Calculated properties

Y3VBe2B12 (space group Pbam); r²SCAN; average volume per atom 10 Å3/atom
rock-salt SnTe (space group Fm-3m); GGA-PBE; average volume per atom 33 Å3/atom [expt.: volume 31.55 Å³/atom (diffraction)]
CrSBr (space group Pmmn); GGA-PBE; average volume per atom 26 Å3/atom
TiVMoB2 (space group Pmc21); r²SCAN; average volume per atom 11 Å3/atom
C15 HfMo2; GGA-PBEsol; average volume per atom 18 Å3/atom [expt.: volume 17.90 Å³/atom (diffraction)]
BaMg2Sb2 (space group P-3m1); GGA-PBE; average volume per atom 33 Å3/atom [expt.: volume 31.92 Å³/atom (diffraction)]
hexagonal diamond Si (space group P63/mmc), at 2 GPa; Tersoff (force field); average volume per atom 20 Å3/atom [expt.: Si (Fd-3m) at ambient pressure: volume 20.02 Å³/atom (diffraction)]
LiSrSnSi (space group Cmcm); r²SCAN; average volume per atom 24 Å3/atom
ScNi (space group Pm-3m), at 4 GPa; GGA-PBEsol; average volume per atom 15 Å3/atom [expt.: ScNi (Pm-3m) at ambient pressure: volume 15.94 Å³/atom (diffraction)]
ScPtGa2 (space group Cmcm); r²SCAN; average volume per atom 17 Å3/atom
hcp Zn (space group P63/mmc), at 20 GPa; DFT-LDA; average volume per atom 11 Å3/atom [expt.: Zn (P63/mmc) at ambient pressure: volume 15.21 Å³/atom (diffraction)]
ordered InP0.75As0.25 (space group P-4m2); GGA-PBE; average volume per atom 27 Å3/atom
ThRhGe (space group Cmcm); r²SCAN; average volume per atom 21 Å3/atom
Li5Fe3O8 (space group R-3m); r2SCAN+U; average volume per atom 9 Å3/atom
VCl2 (space group Fd-3m); r2SCAN+U; average volume per atom 22 Å3/atom
Na2LaAcS4 (space group R-3m); r2SCAN+rVV10; average volume per atom 26 Å3/atom
TiTa4W3 (space group Im-3m), no spin; r²SCAN; average volume per atom 17 Å3/atom
MgCuO2 (space group R3m); MACE-MPA-0 (machine-learned potential); average volume per atom 12 Å3/atom
InAl2N3 (space group P3m1); GGA-PBE; average volume per atom 12 Å3/atom
WTaCSi (space group P3m1); GGA-PBE; average volume per atom 13 Å3/atom
TlLaTe2 (space group Fm-3m); r2SCAN+rVV10; average volume per atom 31 Å3/atom
GeSi3 (space group P3m1), -1% uniaxial strain along [0001]; GFN1-xTB (tight binding); average volume per atom 22 Å3/atom
double perovskite Cs2KAgF6; r²SCAN; average volume per atom 20 Å3/atom [expt.: volume 19.31 Å³/atom (diffraction)]
Li7AgO4 (space group P-43m); PBE+D3(BJ); average volume per atom 9 Å3/atom
Ga2Cr3O8 (space group R-3m); r2SCAN+U; average volume per atom 10 Å3/atom
NaYSe2 (space group R-3m); DFT-LDA; average volume per atom 24 Å3/atom
cubic antiperovskite Sr3BiN; r²SCAN; average volume per atom 28 Å3/atom
CsNdTe4 (space group P4/nbm); r2SCAN+rVV10; average volume per atom 38 Å3/atom
LuAuGe (space group P63mc), (0001)-plane biaxial strain: +4.5%; DFT-LDA; average volume per atom 20 Å3/atom [expt.: unstrained LuAuGe (P63mc): volume 19.68 Å³/atom (diffraction)]
rhombohedral perovskite LaAlO3, (0001)-plane biaxial strain: -0.5%; GGA-PBEsol; average volume per atom 11 Å3/atom [expt.: unstrained LaAlO3 (R-3c): volume 10.85 Å³/atom (diffraction)]
Ca2Mg2Hg (space group I4/mmm); r²SCAN; average volume per atom 30 Å3/atom
zinc-blende ZnS (space group F-43m), (001)-plane biaxial strain: -1%; Stillinger-Weber (force field); average volume per atom 20 Å3/atom [expt.: unstrained ZnS (F-43m): volume 19.09 Å³/atom (diffraction)]